| Formula | Space group | Functional | Volume [Å³/atom] | experiment |
|---|---|---|---|---|
| TiMo2SiC4 | P3m1 | HSEsol | 12 | - |
| SrAl2O4 | C2 | DFT (PBEsol) | 14 | SrAl2O4 (P21): volume 13.71 Å³/atom (diffraction) |
| KLiWS4 | P21/m | r²SCAN+rVV10 | 25 | - |
| Rh3Ru5 | P2/m | r2SCAN meta-GGA | 14 | - |
| Nb2CO2 | R-3m | rev-vdW-DF2 | 12 | - |
| Gd2Ni12P7 | P-6 | r2SCAN meta-GGA | 12 | - |
| Sc3CuZn3Si2 | P-62m | DFT (PBEsol) | 16 | - |
| Tl4Al3Ge3O12F | P-43n | r2SCAN meta-GGA | 18 | - |
| chalcopyrite CuInSe2 | I-42d | revPBE+D3 | 24 | volume 24.30 Å³/atom (293 K, diffraction) |
| Au2RuO6 | P-1 | r2SCAN meta-GGA | 16 | - |
| CeThO4 | I41/amd | r²SCAN+rVV10 | 14 | - |
| SrFe(AsO4)2 | C2/m | r²SCAN+U | 13 | - |
| RbLiHgF6 | P312 | r2SCAN meta-GGA | 17 | - |
| ordered CuAlTe0.5Se1.5 | C2 | r2SCAN meta-GGA | 23 | - |
| La6In2CN | Fm-3m | DFT (PBEsol) | 27 | - |
| In2Si2O7 | C2/m | r²SCANh | 12 | volume 11.89 Å³/atom (300 K, diffraction) |
| CuAu2Sb | Pmmm | r2SCAN meta-GGA | 20 | - |
| PtSe2 | Pnnm | MS0 | 21 | PtSe2 (P-3m1): volume 20.18 Å³/atom (diffraction) |
| CaPdGa | P2_1/c | SevenNet-0 (machine-learned potential) | 21 | - |
| ScTi4S8 | R-3m | r2SCAN meta-GGA | 19 | - |
| ScZr2Pd | Cmcm | r2SCAN meta-GGA | 21 | - |
| BiIr2O7 | C2/c | r²SCAN+rVV10 | 12 | - |
| TiAuIn | F-43m | DFT-LDA | 20 | - |
| CuAlCl4 | I-4 | HSE06 hybrid DFT | 27 | CuAlCl4 (Pna21): volume 25.06 Å³/atom (293 K, diffraction) |